Computed values

CdCN2 [R-3m], +1% biaxial strain in the (0001) plane; PET-MAD-S 1.6 (machine-learned potential); volume per atom 13.4 Å^3/atom [experiment: unstrained CdCN2 (R-3m): volume = 13.10 Å³/atom (diffraction)]
CaTl2Se2O8 [R-3m]; DFT-HSE06; volume per atom 16.8 Å^3/atom
CoTe [C2/m, #12]; DFT-r2SCAN; volume per atom 23.2 Å^3/atom
TlCoPuS3 [P21/m]; DFT-r2SCAN; volume per atom 25.4 Å^3/atom